Simulation summary

When trigonal Ca2 Sn1 Te3 (P-3m1) is calculated with DFT (LDA), the calculated VBM–CBM gap is 1.2 eV.
When Mg3Rh2Pt (Cmmm) is calculated with DFT-r2SCAN, the Rh 4d electron count per atom (filled states) is 8.9, the occupied Rh 4d band center relative to the Fermi level is -1.74 eV, the Pt 5d electron count per atom (filled states) is 9.4 and the occupied Pt 5d band center relative to the Fermi level is -3.11 eV.
When tetragonal Hf1 N1 Nb1 (P4/nmm) is calculated with DFT-r2SCAN, the closest Hf–N contact distance is 2.19 Å and the closest Nb–N contact distance is 2.21 Å.
We ran r2SCAN+rVV10 on rhombohedral Ag3 Sn1 Te3 (R-3) and found that its formation energy per atom is -0.1 eV/atom.
When SrVO3 (C2221) is calculated with DFT-r2SCAN, the net spin moment is 0.2 μB per atom.
When C6H6N10O8 (P-1) is calculated with r2SCAN+rVV10, the closest H–N contact distance is 1.01 Å, the closest O–N contact distance is 1.23 Å, the shortest N–N bond length is 1.32 Å and the closest C–N contact distance is 1.33 Å.
We ran DFT-r2SCAN on Tl3BO3 (P63/m) and found that its volume per atom is 20 Å³ per atom. When Tl3BO3 (P63/m) is measured, the volume is 20.09 Å³/atom (diffraction).
When YbMgTl2 (Fm-3m) is calculated with DFT-r2SCAN, the Bader volume averaged over Yb sites is 18.0 Å^3, the Bader volume averaged over Mg sites is 8.7 Å^3 and the Bader volume averaged over Tl sites is 37.0 Å^3.
When MgHf3N4 (Pm-3m) is calculated with DFT-r2SCAN, the unscreened intraband plasma energy is 6.70 eV, the lowest plasmon energy ħω_pl is 2.74 eV, the spectral width of the transmission window above the plasmon is 1.01 eV, the plasmonic quality factor −ε1/ε2 at 633 nm is 0.93, the αs (opaque sample) is 31 % and the luminous transmittance T_lum for a 10 nm thin film is 69 %.
When tetragonal titanium(III) oxyfluoride (P41212) is calculated with r2SCAN+U, the Nv at 300 K is 2.9e+21 cm^-3, the splitting between the top valence band and the next same-spin band is 0.00 eV and the energy spacing ΔE between the α- and β-spin valence-band tops is 2.57 eV.
When gamma-Cu3Sn is calculated with DFT-r2SCAN, the interband ε2 at 0.5 eV is 22, the interband ε2 at 0.75 eV is 4.6, the interband ε2 at 1 eV is 1.9, the interband ε2 at 1.25 eV is 1.1, the interband ε2 at 1.5 eV is 2.2 and the interband ε2 at 2 eV is 27.
When trigonal Ba1 Br6 La1 Na1 (P-31c) is calculated with r2SCAN+rVV10, the normalized first moment of the occupied Br 4p projected density of states about the VBM is -0.87 eV.
When CsLu7Se11 (Cmce) is calculated with revPBE, the formation energy per atom is -1.8 eV/atom.
We ran r2SCAN+rVV10 on rhombohedral Ba1 Ca1 Cl6 In2 (R3) and found that its formation energy per atom is -2.1 eV/atom.
We ran DFT-PBEsol on CuScSe2 (I-42d) and found that its shear modulus (VRH average) is 8.65 GPa, its E_VRH is 24.87 GPa, its elastic stiffness constant C11 is 74.87 GPa, its elastic stiffness constant C12 is 57.78 GPa and its elastic stiffness constant C13 is 62.72 GPa.
When monoclinic Ge1 Ir1 O5 Sr1 (C2/c) is calculated with DFT-r2SCAN, the bulk modulus is 120 GPa.
We ran DFT-r2SCAN on orthorhombic Cs4 Li1 Np3 O12 (Immm) and found that its closest Np–O contact distance is 1.87 Å, its closest Li–O contact distance is 2.51 Å and its closest Cs–O contact distance is 3.12 Å.
We ran r2SCAN+rVV10 on orthorhombic tin monoxide (Pmn21) (T = 600 K) and found that its a-axis lattice thermal conductivity is 13 W/mK, its b-direction phonon thermal conductivity kph is 1.8 W/mK and its LTC along the c-axis is 3.5 W/mK.
We ran DFT-r2SCAN on hydrogen diffusing interstitially in zinc blende boron nitride (q=-1) (remark: this method missed its lab check) and found that its activation energy for 3D migration is 1.38 eV.
When monoclinic Ba2 O2 Ru1 Se2 (C2/m) is calculated with DFT-r2SCAN, the bandgap pressure coefficient αP is 28.4 meV/GPa, the calculated ∂Eg/∂(ln V) is -1.52 eV, the calculated change in the smallest direct energy gap per unit volumetric strain is -1.58 eV, the slope of ln(magnetic moment) vs. ln(volume) is 0.24 and the bulk modulus is 53.3 GPa.
When Hg2TeO4 (C2/c) is calculated with r2SCAN+rVV10, the volume per atom is 17 Å³ per atom.
When Pnma SrZnO2(001) on P63/mmc InGaO3(10-10), fit 2 is calculated with r2SCAN+rVV10 with HSE06 band edges, the valence band offset (SrZnO2 relative to InGaO3) is 0.677 eV and the conduction band offset (SrZnO2 relative to InGaO3) is 1.24 eV.
When a scandium vacancy defect (Va_Sc) in zircon-type scandium vanadate (I41/amd) is calculated with DFT-HSE06 (remark: further charges may be stable), the (2+/+) double donor level above the valence band is 0.85 eV, the (2+/+) double donor level below the conduction band is 3.39 eV, the (+/−) transition level above the valence band is 1.38 eV and the (+/−) transition level below the conduction band is 2.87 eV.
We ran DFT-r2SCAN on glassy Si0.38Te0.37Se0.25 (remark: a learned potential made the glass) and found that its static dielectric constant ε0 is 7.936.
When orthorhombic Fe6 Ni1 Pt1 (Cmmm) is calculated with DFT-r2SCAN, the interband ε2 at 3 eV is 14 and the interband ε2 at 5 eV is 6.1.
When AgCdInSe3 (Cm) is calculated with r2SCAN+rVV10 shifted to the HSE06 gap, the refractive index in the long-wavelength limit is 2.72, the high-frequency dielectric constant is 7.38, the refractive index n (λ = 589 nm) is 2.74, the long-wavelength Δn is 0.068, the birefringence value (Δn) at λ = 589 nm is 0.330 and the photon energy at which the direct absorption coefficient reaches 1 μm⁻¹ is 0.77 eV.
When barite-type potassium perchlorate is calculated with DFT-r2SCAN, the C11 is 33.3 GPa, the C12 is 20.3 GPa, the C13 is 11.4 GPa, the C22 is 32.5 GPa, the C23 is 11.5 GPa and the C33 is 42.0 GPa.
We ran DFT-r2SCAN on OsBeSi (I4mm) and found that its calculated VBM–CBM gap is 0.7 eV.
We ran r2SCAN with HSE06 band edges on a ruthenium vacancy defect (v_Ru) in cubic Fe1 Ru1 Si1 Ti1 (F-43m) (in the growth limit that most favours this defect) (remark: further charges may be stable) and found that its defect formation energy at the valence band maximum (q = -2) is 1.28 eV.
We ran DFT-r2SCAN on Ba5Sr7 (C2/m) (remark: metallic, and in good metals electrons carry most of the heat) and found that its K/G is 1.72, its compressional wave velocity is 2.42 km/s, its S-wave velocity VS is 1.38 km/s, its vm is 1.54 km/s, its Debye temperature θD is 117 K and its theoretical minimum κL is 0.19 W/mK.
We ran DFT-r2SCAN on La5Co2Pt (I4/mcm) and found that its net spin moment is 0.0 μB per atom.
When wurtzite FeN (P63mc) is calculated with DFT-PBEsol, the shear modulus G is 61 GPa and the modulus of elasticity in tension is 171 GPa.